First-principles data

Formula	Space group	System	Method	Remark	Result	experiment
In₂Zn₂Au₄Ca₃	P3̄m1	-	r²SCAN	-	electrons per atom (filled shells, In 5p) 2.2; band centre from the Fermi level (filled shells, In 5p) -2.93 eV	-
Al₂YLa₂	P4/mbm	-	r²SCAN	-	volume 30 Å³/atom	-
C₂Br₃N	P2₁/c	pressure: 1.5 GPa	r²SCAN+D3(BJ)+SOC	-	electron effective mass 2.06 m_e	-
Pt₄YCa₃	I4/mmm	-	r²SCAN	-	formation energy -1.0 eV/atom	-
NiCo₇Si₁₆	Fm3̄m	dilute solid solution of arsenic	r²SCAN	it replaces Si; with a chemical potential of -0.25 eV for the replaced atom	heat of solution from its element 0.54 eV	-
Ti₄GeC₃ MAX phase	-	-	r²SCAN	-	electrons per atom (filled shells, Ti 3d) 2.8; band centre from the Fermi level (filled shells, Ti 3d) -3.10 eV; electrons per atom (filled shells, Ge 4s) 1.5; band centre from the Fermi level (filled shells, Ge 4s) -8.78 eV; electrons per atom (filled shells, Ge 4p) 2.9; band centre from the Fermi level (filled shells, Ge 4p) -3.24 eV	-
PbN₂H₆Cl₂	C2/m	-	r²SCAN+rVV10	has imaginary modes; without LO-TO splitting	highest zone-center phonon 3511 cm-1	-
IrSe2	Pnma	on the r2SCAN structure	mBJ	-	calculated band gap 0.4 eV	optical gap = 1.0 eV (300 K, direct, approximate)
SnMgRbCs	Amm2	-	HSE	-	calculated band gap 0.5 eV	-
ScBi₃O₆	R3̄	-	r²SCAN	-	electrons per atom (filled shells, Bi 6s) 1.7; band centre from the valence band top (filled shells, Bi 6s) -8.25 eV; electrons per atom (filled shells, Bi 6p) 1.4; band centre from the valence band top (filled shells, Bi 6p) -3.67 eV; electrons per atom (filled shells, Sc 3d) 1.2; band centre from the valence band top (filled shells, Sc 3d) -2.97 eV	-
PbCdSn2Se4	P2/m	+1.6% biaxial strain in the (001) plane	GGA-PBEsol	-	energy relative to the unstrained cell 2.886 meV/atom; mean in-plane stress, positive in tension 1.102 GPa	-
LaNaSe₄	P4/nbm	-	r²SCAN+rVV10	-	mean Bader basin volume (Na) 9.8 Å³; mean Bader basin volume (La) 21.2 Å³; mean Bader basin volume (Se) 30.7 Å³	-
Ni₇VAs₂	I4/mmm	-	r²SCAN	-	states at the Fermi level 0.62 per eV per atom	-
PtSeO₄	Cmcm	pressure: 2.5 GPa	HSE	-	calculated smallest direct gap 1.736 eV; hole mass (harmonic mean over directions) 3.150 m_e	-
In6Ga	C2/m	-	r²SCAN	-	reflectance (450 nm) 88 %; reflectance (550 nm) 86 %; reflectance (633 nm) 85 %; reflectance (650 nm) 85 %	-
Ti3Se	Cmcm	(010) surface, 9.4 Å film	r²SCAN	-	mean distance to the nearest neighbour 2.573 Å; distance between the film's outermost nuclei 8.068 Å; shortest distance between two atoms 2.532 Å	-
(401̄)-oriented Bi₃Se₂S₂ surface	C2/m	-	r²SCAN+rVV10	-	surface energy 0.3 J/m2	-
(100)-oriented VCdO₃Cl surface	Pnma	-	r²SCAN	-	surface ionization energy 8.2 eV	-
TiO2	Pna21	-	vdW-DF3-opt2	-	volume 24 Å³/atom	TiO2 (P42/mnm): volume = 10.39 Å³/atom (300 K, diffraction)
Mo₃Hf	Immm	-	r²SCAN	-	elastic constant (C11) 379 GPa; elastic constant (C12) 133 GPa; elastic constant (C13) 129 GPa; elastic constant (C22) 325 GPa; elastic constant (C23) 193 GPa; elastic constant (C33) 319 GPa	-
Pd4PtCu7	P-3m1	-	r²SCAN	-	interband ε2 (0.5 eV) 66; interband ε2 (0.75 eV) 44; interband ε2 (1 eV) 36; interband ε2 (1.25 eV) 30; interband ε2 (1.5 eV) 23; interband ε2 (2 eV) 15	-
VPt2Se4Te2	C2/m	neutral Cu interstitial, 27-atom cell	HSE12	-	net spin moment of the cell 5.945 μB; largest spin moment on one atom 1.941 μB	-
BiLuTe₃	R3̄m	-	r²SCAN+rVV10	-	density 7.46 g/cm³; energy above competing phases 39 meV/atom; cohesive energy 3.80 eV/atom	-
Ca₆As₂PN	P2₁/c	-	r²SCAN + SOC	-	r2SCAN gap with the coupling 1.64 eV	-
Ge₅C	P2₁	-	PET-OMat-S (machine-learned potential)	-	volume 18 Å³/atom	-
film of Pmc2₁ InGaN₂(100) [wurtzite (11-20)] on I4̄2d ZnSnP₂(100)	-	-	r²SCAN+rVV10 with HSE06 band edges	-	valence offset (film less substrate) -1.18 eV; conduction offset (film less substrate) -1.30 eV	-
Fm3̄m CoSi₂(111)/P3̄m1 Ba₅Nb₄O₁₅(0001) interface	-	-	r²SCAN+rVV10 with HSE06 band edges	this method failed a lab check: a barrier's change between two metals on one substrate	electron barrier 2.54 eV; hole barrier 1.56 eV	-
NbVSnC	P-3m1	-	r²SCAN	metallic, and in good metals electrons carry most of the heat	electronic thermal conductivity by Wiedemann Franz at 300 K 29 W/(m K); bulk over shear modulus 1.94; longitudinal sound speed 5.83 km/s; transverse sound speed 3.22 km/s; mean sound speed 3.59 km/s; Debye temperature 436 K; minimum lattice thermal conductivity 1.1 W/(m K)	-
cubic inverse Heusler GaRhMn₂	-	-	r²SCAN + SOC	-	spin magnetisation 0.14 T	-
chalcopyrite CdSiAs₂	-	(100) biaxial strain, ε = -0.75%	HSE	-	calculated smallest direct gap 1.521 eV; hole mass (harmonic mean over directions) 0.183 m_e; energy relative to the unstrained cell 1.004 meV/atom; mean in-plane stress, positive in tension -0.789 GPa	unstrained CdSiAs2 (I-42d): band gap = 1.52 eV
Mo2Zn9Al3	P-3m1	-	r²SCAN	-	plasma frequency 3.80 eV; rms Fermi velocity 5.81 ×10⁵ m/s; resistivity times mean free path 20.9 ×10⁻¹⁶ Ω m²; lowest plasma frequency 3.75 eV; highest plasma frequency 3.89 eV; resistivity times mean free path along best axis 20.0 ×10⁻¹⁶ Ω m²	-
LiVO₅Te	P2₁2₁2₁	300 K	r²SCAN	-	frequency below which heat is carried (50%) 43 cm-1; frequency below which heat is carried (90%) 207 cm-1	-